Simulation summary

1. BaGa$_{2}$AlGe (space group Imm2): DFT-r2SCAN C$_{44}$ 43.8 GPa, C$_{55}$ 53.3 GPa, C$_{66}$ 37.6 GPa
2. V$_{2}$Ru$_{2}$Ga (space group Cmcm): DFT-r2SCAN resistivity–mean free path product along the worst axis 78.1 ×10⁻¹⁶ Ω m²
3. AgGaGeS4 (space group I-4), Ag on Ga's site: r2SCAN with HSE06 band edges d$_{FC}$ (hole capture, initial charge state -2) 0.17 eV, emission linewidth at 300 K for hole capture by the -2 charge state 0.22 eV
4. Ca(NH$_{2}$SO$_{3}$)$_{2}$·4H$_{2}$O (space group C2/c): r2SCAN+rVV10 1L electron affinity 0.86 eV, vertical distance between the top and bottom atoms of a layer 5.57 angstrom, center-to-center distance between adjacent layers in the bulk 5.56 angstrom, shortest distance between atoms in adjacent layers 1.80 angstrom
5. In$_{x}$Al$_{1-x}$P (x = 0.4375)/Ge, (110) orientation, at the in-plane lattice constant of Ge: HSE06+SOC valence-band offset (In$_{0.4375}$Al$_{0.5625}$P minus Ge) -1.385 eV, computed energy gap of In$_{0.4375}$Al$_{0.5625}$P 2.196 eV, computed energy gap of Ge 0.716 eV
6. Bi$_{3}$ScO$_{6}$ (space group R$\bar{3}$), Bi antisite on the Sc site, site at 0 0 0, multiplicity 3, Wyckoff letter a: r2SCAN with HSE06 band edges (remark: further charges may be stable) 0–0 transition energy for electron capture starting from charge state +2 2.07 eV, Franck–Condon shift for electron capture at charge +2 1.07 eV, avg. phonon energy (e⁻ capture at q = +2) 60 meV, Huang–Rhys factor S (lower bound, electron capture, q = +2) 17.8
7. Ag2BiTlSe4 (space group C2/m): rMS-RPBEl density of states within about 0.2 eV of the Fermi energy 0.382 states/eV per atom
8. glassy Ge$_{14}$As$_{17}$Te$_{12}$Se$_{57}$: r2SCAN+rVV10 (remark: a learned potential made the glass) mean Z*_As 1.77 e, mean Z*_Ge 2.48 e, mean Z*_Se -1.20 e, mean Z*_Te 0.25 e
9. V$_{4}$Mn$_{3}$Ir (space group Pmmm): DFT-r2SCAN (remark: may be wrong, to judge by measurements) magnetic ordering (Curie) temperature 2420 K, mean-field ordering temperature 3240 K, θ$_{CW}$ -4960 K, magnon bandwidth W 871 meV
10. Cu$_{2}$MnSiSSe$_{3}$ (space group Cm): DFT-HSE06 maximum site-projected spin moment 4.472 μ_B, 50th-percentile optical transition energy 6.269 eV
11. zinc germanate (space group R$\bar{3}$), uniaxially strained by -3% along [0001], zero transverse strain: DFT-r2SCAN (remark: without LO-TO splitting) highest Γ-point phonon frequency 822 cm⁻¹; vs measured: unstrained Zn2GeO4 (R-3): highest zone-centre phonon 802 cm⁻¹ (micro-Raman)
12. C21H15BrN2S (space group P-1): r2SCAN+rVV10 electron effective mass for density of states calculations 10 m_e, electron effective density of states (Nc) at 300 K 7.9e+20 cm⁻³, ΔE to next CB 0.06 eV, m$_{h}$* 4.9 m_e, hole DOS mass m$_{dh}$ 4.7 m_e, effective density of states at the valence band edge at 300 K 2.5e+20 cm⁻³
13. LiWMoO3(PO4)2 (space group Cm): r2SCAN+U electron effective mass 6.30 m_e
14. C$_{10}$H$_{6}$O$_{4}$N$_{4}$ (space group Fmmm): r2SCAN+rVV10 N 2p orbital occupancy per atom 3.3, mean energy of the filled nitrogen 2p states measured from the valence band edge -6.32 eV
15. MgHgCdS$_{3}$ (space group P3m1): DFT (LDA) electron effective mass 0.10 m_e
16. Ca$_{2}$MgBiSb (space group Cmc2$_{1}$), hole transport: r2SCAN+SOC (remark: The undoped crystal's own electrons and holes change the coefficient by 10 μV/K or more up to 10¹⁹ per cm³ at 600 K and up to 10¹⁹ at 900 K, and the second set's often at heavier doping and lower temperature too. Those values hang on the gap, and on giving electrons and holes the same relaxation time. r2SCAN usually makes a gap too narrow. HSE06 gives these bands a gap of 0.35 eV) thermoelectric power at 600 K and a carrier density of 1e+18 cm⁻³ 110 μV/K, thermoelectric power at 600 K and a carrier density of 1e+19 cm⁻³ 216 μV/K, thermoelectric power at 600 K and a carrier density of 1e+20 cm⁻³ 103 μV/K
17. c-BN(001) with a TaB overlayer: r2SCAN with HSE06 band edges (remark: this method failed its lab check) electron barrier height 2.75 eV, hole barrier height 3.04 eV
18. ordered Zr$_{2}$In$_{0.5}$Ga$_{0.5}$ (space group P4/mcc): DFT-r2SCAN modulus of rigidity (G) 51.4 GPa, E-modulus 133 GPa, transverse contraction ratio 0.29, density 7.01 g/cc, inverse volume compressibility 105 GPa, elastic anisotropy index Aᵁ 0.56
19. Al$_{3}$Ti in contact with Al$_{2}$O$_{3}$: r2SCAN with HSE06 band edges (remark: a learned potential made the glass; doubtful) hole barrier height 4.581 eV
20. ordered PbS$_{0.2}$Te$_{0.8}$(11$\bar{2}$0) slab (space group R$\bar{3}$m), film thickness 6.7 Å: DFT-r2SCAN E$_{vac}$ − E$_{VBM}$ 4.43 eV
21. ordered Ga$_{0.5}$Al$_{0.5}$N (space group Pmc2$_{1}$), N self-interstitial: r2SCAN with HSE06 band edges (remark: further charges may be stable) unpaired-spin count for q = +3 0.00, unpaired-spin count for q = +2 1, unpaired-spin count for q = +1 2, unpaired-spin count for q = 0 1, unpaired-spin count for q = -1 0.00
22. P$_{2}$SeS$_{2}$O$_{2}$ (space group C2/c): r2SCAN+D3(BJ) density of states within about 0.4 eV of the Fermi energy 0.207 states/eV per atom
23. Y$_{11}$Ir$_{4}$Zn$_{9}$ (space group Cmmm): DFT-r2SCAN mean atomic volume 21.6 A^3/atom
24. Ta$_{2}$As$_{4}$O$_{11}$ (space group P$\bar{1}$): DFT-r2SCAN density 5.58 g/cc, energy above the convex hull of competing phases 36 meV atom⁻¹, cohesive energy (E$_{coh}$) 5.43 eV/atom